| Compound | Symmetry | Case | Method | Remark | Result | expt. |
|---|---|---|---|---|---|---|
| rock-salt NaF | Fm-3m | - | r2SCAN+rVV10 | - | calculated min. direct gap 7.29 eV | band gap 11.5 eV |
| InSn3Te4 | P4/mmm | - | r2SCAN+rVV10 | - | visible light transmittance of a 10 nm film 12 %; bandwidth of hyperbolic dispersion 0.00 eV; mean imaginary dielectric constant ε₂ due to interband transitions at wavelengths of 800 to 2500 nm 43 | - |
| VHfNbS6 | R3, #146 | - | r2SCAN+D3(BJ) | doubtful: it includes the strain energy of another functional's geometry | ΔHf -1.39 eV/atom | - |
| Al2HfO5 glass | - | chromium at the aluminum position (Cr(Al)) | DFT-HSE06 | this method failed its lab check; a learned potential made the glass | site-to-site standard deviation of the ε(+2/+1) transition level relative to the valence band maximum 0.32 eV; site-to-site standard deviation of the ε(+1/0) transition level relative to the valence band maximum 0.36 eV; site-to-site standard deviation of the ε(0/-1) transition level relative to the valence band maximum 0.22 eV | - |
| Na2HgGeS4 | I-4 | - | r2SCAN+rVV10 | - | EFG Vzz (Ge) 3.19 ×10²¹ V/m²; germanium electric field gradient (EFG) asymmetry parameter 0.00; magnitude of the Ge quadrupole coupling constant 15.1 MHz; highest nuclear quadrupole resonance frequency of germanium 2.52 MHz; EFG Vzz (S) 13.4 ×10²¹ V/m²; sulfur electric field gradient (EFG) asymmetry parameter 0.74 | - |
| BaCuTeF | P4/nmm, #129 | - | DFT-r2SCAN | - | EFG Vzz (Ba) 2.84 ×10²¹ V/m²; barium electric field gradient (EFG) asymmetry parameter 0.00; magnitude of the Ba quadrupole coupling constant 16.2 MHz; highest nuclear quadrupole resonance frequency of barium 8.11 MHz; EFG Vzz (Cu) 0.078 ×10²¹ V/m²; copper electric field gradient (EFG) asymmetry parameter 0.00 | - |
| CsTlGeBr4 | I4mm, #107 | - | r2SCAN+rVV10 shifted to the HSE06 gap | - | calculated absorption onset relative to the band gap 0.01 eV; 589 nm absorption coefficient due to k-conserving transitions 10 per μm; ideal solar conversion efficiency of a 0.5 micron thick PV cell without phonon-assisted absorption 29.6 % | - |
| MgVB14 | Imma, #74 | - | DFT-r2SCAN | - | d(log moment)/d(log volume) 1.49; incompressibility K 202 GPa | - |
| ZnCo(PO4)(OH) | P-1, #2 | - | r2SCAN+U | - | magnetic moment 0.00 Bohr magnetons per atom | - |
| TiRhCu | I4mm, #107 | - | DFT-r2SCAN | - | bulk modulus B0 187 GPa | - |
| CuScO2 | R-3m, #166 | - | a learned potential, harmonic, on a structure that the potential relaxed and DFT didn't | - | minimum optical mode frequency at Γ from a machine-learning force field (MLFF, imaginary modes negative) 140 cm-1; highest Γ-point phonon frequency without LO-TO splitting (machine-learning potential) 716 cm-1; minimum phonon frequency over cell-doubling q-points with a machine-learned interatomic potential (negative values denote imaginary frequencies) 48 cm-1; MLIP minimum phonon frequency ω_min (negative if imaginary, otherwise 0) 0 cm-1; MLIP maximum phonon frequency 788 cm-1; mean phonon frequency ⟨ω⟩ (MLIP) 349 cm-1 | - |
| V3Mn4Al | Pmmm, #47 | - | DFT-r2SCAN | - | interband ε2 at 3 eV 20; interband ε2 at 5 eV 9.6 | - |
| C12H6O2S2 | P21/c, #14 | - | r2SCAN+rVV10 | - | average atomic basin volume of carbon from Bader analysis 10.7 Å³; average atomic basin volume of hydrogen from Bader analysis 6.3 Å³; average atomic basin volume of oxygen from Bader analysis 14.9 Å³; average atomic basin volume of sulfur from Bader analysis 22.1 Å³ | - |
| Y4CTe2Se | P2/m, #10 | - | DFT-r2SCAN | - | wavelength of the reflectance dip 450 nm; dip reflectance 25 % | - |
| Sc3ZrO | P4/mmm | - | DFT-r2SCAN | - | bulk modulus B0 85 GPa | - |
| GeNb2O6 | C2/c | electrons | r2SCAN + spin-orbit coupling | - | maximum power factor divided by relaxation time at 300 K 14 ×10¹⁰ W/(m K² s); maximum power factor divided by relaxation time at 600 K 21 ×10¹⁰ W/(m K² s) | - |